First-principles data

r2SCAN meta-GGA gives AuFe<sub>4</sub>Pd<sub>5</sub> (space group P4/mmm) a magnetic polarization J of 1.17 T and a spin polarisation P(E<sub>F</sub>) of -63 %. r²SCAN+rVV10 shifted to the HSE06 gap predicts that CsScP2Se7 (space group C2) has a long-wavelength refractive index of 2.44, an electronic dielectric constant of 5.94, a RI at 589 nm of 2.68, a Δn (long-wavelength limit) of 0.153, a refractive-index anisotropy at 589 nm of 0.288 and a direct absorption edge (α = 1 μm⁻¹) of 2.43 eV. r²SCAN+U predicts that SnVO4 (space group I41md) has a ΔE<sub>f</sub> of -2.18 eV per atom. Measurements on unstrained AgCNS (C2/c) find a highest zone-centre phonon of 2150 cm⁻¹ (powder, Raman). GGA-PBEsol gives AgCNS (space group C2/c) (+1.5% shear strain between [010] and [100]) (remark: without LO-TO splitting) a top zone-centre optical mode of 2141 cm⁻¹. r²SCAN+rVV10 predicts that P63/mmc Mg(10-11) on Fm-3m NiO(100) has a shortest interatomic distance across the interface of 2.00 Å and an interface dipole of 0.08 eV. r²SCAN+U predicts that Sr3Fe3SbSi2O14 (space group P321) has an absolute local spin moment on Fe including SOC of 3.83 Bohr magnetons and a net spin magnetisation including spin-orbit coupling of 5.00 μB per formula unit. HSE06 hybrid DFT gives BaLi<sub>2</sub>S<sub>4</sub>Zr (space group I-42m) a calculated minimum direct energy gap of 3.81 eV and a calculated band gap with SOC of 3.60 eV. r²SCAN+U+rVV10 predicts that Cl<sub>6</sub>LiW (space group P1) has a ratio of bulk to shear moduli (K/G) of 1.59, a longitudinal sound velocity of 2.75 km s⁻¹, a shear-wave speed c<sub>s</sub> of 1.61 km s⁻¹, a mean sound speed of 1.78 km s⁻¹, a Debye characteristic temperature of 186 K and a minimum lattice thermal conductivity κ<sub>min</sub> of 0.41 W/(m K). r²SCAN+rVV10 predicts that ScAlCO (space group R-3m) has a ΔE<sub>f</sub> of -1.95 eV per atom. r²SCAN+rVV10 with dielectric-dependent hybrid r²SCAN band edges predicts that BeTe(110) (F-43m) covered by CuGaSe<sub>2</sub>(110) (I-42d) has an E<sub>v</sub>(CuGaSe<sub>2</sub>) - E<sub>v</sub>(BeTe) of 0.08 eV. HSE06 hybrid DFT predicts that Eu on Bi's site in Ba2BiInS5 (space group Cmc21) has a transition level ε(0/−) measured from the VBM of 1.25 eV and a transition level ε(0/−) measured down from the CBM of 1.03 eV. r²SCAN+rVV10 with HSE06 band edges predicts that neodymium substituting for barium in B<sub>2</sub>BaSe<sub>4</sub> (space group Cc) has a 0–0 transition energy for hole capture starting from charge state 0 of 2.08 eV, a relaxation energy for hole capture in charge state 0 of 0.85 eV, a mean phonon energy E<sub>ph</sub> for capture of a hole by the 0 charge state of 38 meV, a classical NMP hole-capture barrier (initial charge state 0) of 0.45 eV, a PL peak position for radiative hole capture by the 0 charge state of 1.23 eV and a luminescence band width at room temperature for capture of a hole by the defect with charge 0 of 0.53 eV.